## monoclinic Tl$_5$TaSe$_6$ (C2/m)
r2SCAN+rVV10 results
electron occupation of the 6s subshell per thallium atom: 1.7
Tl 6s-band center vs. E$_F$ (occupied states): -4.89 eV
electron occupation of the 6p subshell per thallium atom: 1.1
electron occupation of the 5d subshell per tantalum atom: 3.6
electron occupation of the 4p subshell per selenium atom: 4.4
Se 4p-band center vs. E$_F$ (occupied states): -2.58 eV

## trigonal Rb$_3$NaOs$_2$O$_8$ (P$\bar{3}$m1)
r²SCAN results
average osmium spin moment with its induced spin polarisation included: 2 Bohr magnetons

## MnPb4 (Fmmm)
r²SCAN results
remark: not the ground state
atomic volume: 29.7 Å³ per atom

## rhombohedral Pb$_3$SnS$_4$ (R$\bar{3}$m), at 4 gigapascals
PBEsol0+SOC results
remark: doubtful: the k-mesh, or the interpolation on it, may be too coarse
calculated energy gap: 0.66 eV

## Mg2PN3 (Cmc21)
LDA results
calculated maximum gap around the Fermi energy: 3.703 eV
calculated HOMO-LUMO gap: 3.703 eV
measured: band gap = 5.3 eV (powder, N K-edge X-ray emission and absorption spectroscopy)

## TlFeO2 (P21)
r2SCAN+U results
formation energy: -1.30 eV/atom

## TlScS2 (R-3m)
HSE06 results
magnetization M: 0.00 μB per atom

## rhombohedral Sc$_4$Ir$_2$Pt (R$\bar{3}$m)
BEEF-vdW results
formation energy: -0.98 eV/atom